Cd(GaSe2)2 (I-4, 13 K) | measured | electron mass 0.14 m_e
GaAs (F-43m, film, zinc blende, 4.2 K) | measured | electron mass 0.0676 m_e